Simulation summary

A sheet of trigonal CuI (copper iodide) in No. 156 (4 layers) was studied in PBE+D3(BJ), where its energy of cleavage equals 0.34 J m-2. cubic Ag1 Pb3 in No. 221 was studied in DFT (r2SCAN), where its E$_{form}$ equals 0.10 eV atom⁻¹. monoclinic Li$_{2}$HPO$_{4}$ (dilithium hydrogen phosphate) in No. 4 was studied in DFT (r2SCAN), where its high-frequency dielectric constant equals 2.28, its lowest optical phonon frequency at Γ equals 82 cm-1 and its wavenumber of the highest vibrational mode at the Brillouin zone center with TO–LO splitting equals 3067 cm-1. Pb7Fe7F34 in P-1 was studied in r2SCAN+U, where its atomic volume equals 14.2 Å³ per atom. As measured, Pb7Fe7F34 (C2/m) has a volume of 14.24 Å³/atom (diffraction). Within DFT (r2SCAN), CoFe2Se4 in C2/m is found to have an atomic volume of 19.6 Å³ per atom. La2ScCl9 in P63 was studied in hybrid DFT (HSE06), where its atomic volume equals 30.8 Å³ per atom. Within PBE+D3, a sheet of GaS (two layers, parallel, S over Ga) is found to have a calculated band gap of 2.07 eV. Within DFT (PBE), trigonal Li1 Mn1 Na1 S2 in No. 156 is found to have an atomic volume of 19.0 Å³ per atom. Within hybrid DFT (HSE06), trigonal In1 N3 Sc2 in No. 164 is found to have a calculated band gap of 2.15 eV. A sheet of orthorhombic C (carbon) in No. 69 (1 layer) was studied in DFT (PBE) (remark: doubtful: it includes the strain energy of another functional's geometry), where its energy of cleavage equals -0.06 J m-2. Within DFT (PBE), cubic Hf3 Ir1 in No. 223 is found to have a density of 15.55 g/cc, a cohesion energy of 7.06 eV atom⁻¹ and a density of states at the Fermi energy of 1.25 per eV per atom. Within r2SCAN+U+rVV10, rhombohedral Cl6 Cs2 Mn1 Pd1 in No. 166 is found to have a density of 4.15 g/cc and an energy relative to the most stable decomposition products of 6 meV per atom. rock-salt ZrC in Fm-3m (at 6 GPa) was studied in DFT (PBEsol), where its bulk modulus B equals 260 GPa. Experimentally, ZrC (rock salt, Fm-3m) at ambient pressure has a bulk modulus of 223 GPa (single crystal, from measured single-crystal elastic constants). Within r2SCAN+D3(BJ), LiH in Fm-3m is found to have an atomic volume of 7.8 Å³ per atom. In the lab, LiH (Fm-3m) shows a volume of 8.45 Å³/atom (diffraction). tetragonal Ba5 Hf3 O15 Sb2 in No. 129 (no spin) was studied in DFT (r2SCAN), where its density equals 7.59 g/cc and its cohesion energy equals 6.16 eV atom⁻¹. Within DFT (r2SCAN), cubic NpP (neptunium monophosphide) in No. 225 is found to have a magnetic moment of 1.94 μB per atom. orthorhombic Co1 La1 Rh2 Si2 in No. 65 was studied in a learned potential, harmonic, on a structure that the potential relaxed and DFT didn't, where its frequency of the softest zone-centre optic mode with a machine-learning interatomic potential (negative when imaginary) equals 73 cm-1, its highest Γ-point phonon frequency without LO-TO splitting (machine-learning potential) equals 401 cm-1, its lowest phonon frequency at cell-doubling wavevectors from a machine-learning potential (negative if imaginary) equals -114 cm-1, its most negative phonon frequency (MLIP, 0 if no imaginary modes) equals -114 cm-1 and its maximum phonon frequency (machine-learning potential) equals 431 cm-1. aragonite-type lead carbonate was studied in DFT (r2SCAN), where its density equals 6.58 g/cc, its energy relative to the most stable decomposition products equals -75 meV per atom and its cohesion energy equals 5.28 eV atom⁻¹. In the lab, it shows a density of 6.55 g/cm³ (cerussite, from specific gravity) and a cohesive energy of 2358.3 kJ/mol, or 4.8884 eV per atom (298.15 K, atomisation enthalpy at 298 K). tetragonal As2 Ba2 Mn1 O2 Zn2 in No. 139 was studied in hybrid DFT (HSE06), where its calculated band gap equals 0.00 eV. monoclinic Ag2 Cd5 In4 Se12 in No. 4 was studied in hybrid DFT (HSE06), where its calculated band gap equals 1.54 eV. TiSnS4 in I-4 (on the lattice of ZrSnS4) was studied in DFT (PBEsol), where its calculated lowest direct bandgap equals 1.106 eV. Within PBE0@PBE, half-Heusler lithium zinc nitride (+1.5% biaxial strain in the (111) plane) is found to have a calculated band gap of 2.37 eV. When unstrained LiZnN (F-43m) is measured, the band gap is 1.98 eV (photoacoustic spectroscopy). Within r2SCAN+rVV10, orthorhombic TiNF (titanium nitride fluoride) in No. 57 is found to have a total (electronic + ionic) dielectric constant of 37.3. HgF2 in P4/nmm was studied in hybrid DFT (HSE06), where its calculated band gap equals 2.92 eV. Within PET-OMAD, quasi-harmonic to first order (on a structure that the potential relaxed and DFT didn't), cubic Al1 Tc2 Ti1 in No. 225 is found to have an α$_{L}$ (directional avg., 300 K, ML potential) of 7.4 ppm/°C, a mean linear thermal expansion coefficient from 300 to 1000 K predicted by a machine-learning potential of 8.0 ppm/°C, an average Grüneisen parameter at 300 K from a machine-learning potential of 1.65, an a-axis CTE at 300 K (MLIP) of 7.4 ppm/°C, a linear thermal expansion coefficient along the b axis at 300 K from a machine-learned potential of 7.4 ppm/°C and a MLIP-predicted c-axis CTE at 300 K of 7.4 ppm/°C. tetragonal Al1 I2 Pd5 in No. 139 was studied in PBEsol with the coupling to phonons, where its γ equals 7.88 mJ/(mol K²). monoclinic B1 Be2 O16 P5 in No. 3 was studied in r2SCAN+rVV10, where its calculated smallest valence-to-conduction band separation at the same k-point equals 5.86 eV. NbTiN2 in P-6m2 was studied in DFT (LDA), where its E$_{form}$ equals -1.84 eV atom⁻¹. The (010) surface of SiGe in Imm2 (6.5 Å film, hydrogen-capped) was studied in DFT (PBE), where its calculated lowest direct bandgap equals 1.155 eV. A sheet of ZnSn3O4 in I4mm (2 layers) was studied in PBE+D3(BJ), where its energy of cleavage equals 0.49 J m-2. Within DFT (r2SCAN), orthorhombic Ga1 Pt1 Sc1 in No. 62 is found to have an atomic volume of 17.3 Å³ per atom. Within r2SCAN+rVV10, triclinic BaGa$_{2}$GeS$_{6}$ (BGGS) in No. 1 (remark: without LO-TO splitting) is found to have a maximum zone-center phonon frequency (no LO-TO splitting) of 407 cm-1.